C12H8N2NaO8P (P-1) / r2SCAN+rVV10 / bulk modulus B_0 21 GPa
CoFLi2O4P (Pnma) / r2SCAN+U / bulk modulus B_0 96 GPa
GaSc2Si (Amm2) / r²SCAN / bulk modulus B_0 95 GPa
Cu2O7Sr4 (P21/c) / r2SCAN+U+rVV10 / bulk modulus B_0 109 GPa
AsFRuSr (P4/nmm) / r²SCAN / bulk modulus B_0 84 GPa
Zn7Al3 (C2/m) / r²SCAN / bulk modulus B_0 88 GPa
LiBi (P4/mmm) / r²SCAN / bulk modulus B_0 38 GPa
CaHf4Zn5 (P4/mmm) / PBEsol / bulk modulus B_0 99 GPa
Cs2SiB4O9 (C2) / r²SCAN / bulk modulus B_0 41 GPa
F6Mg2Sr (P-31m) / vdW-DF-cx / bulk modulus B_0 70 GPa
Al2Ge5O13 (P-1) / r2SCAN+rVV10 / bulk modulus B_0 248 GPa
NiPt2Sn4 (R-3m) / r²SCAN / bulk modulus B_0 119 GPa
Cr2K2O8Pb (R-3m) / r²SCAN / bulk modulus B_0 46 GPa
CuNaSe (P4/nmm) / r²SCAN / bulk modulus B_0 46 GPa
BiGaPd5 (P4/mmm) / r²SCAN / bulk modulus B_0 140 GPa
Ag2Ga2Sr (P4/nmm) / r²SCAN / bulk modulus B_0 62 GPa
Cu2MgSiSeS3 (Cm) / r²SCAN / bulk modulus B_0 77 GPa
La2Ni3ZnSi4 (P-4m2) / r²SCAN / bulk modulus B_0 123 GPa
orthorhombic lutetium chromite / r2SCAN+U / bulk modulus B_0 214 GPa
AlNbZn (Imma) / r²SCAN / bulk modulus B_0 156 GPa
B4MgMn2W (Pmmm) / r²SCAN (remark: doubtful) / bulk modulus B_0 200 GPa
Al3NiPtZnZr3 (P-6) / PBEsol / bulk modulus B_0 143 GPa
SrLa4Al5 (P4/mmm) / r²SCAN / bulk modulus B_0 46 GPa
SmAlO3 (Pnma) / r²SCAN / bulk modulus B_0 200 GPa [expt.: bulk modulus = 198 GPa (orthorhombic perovskite, Brillouin scattering)]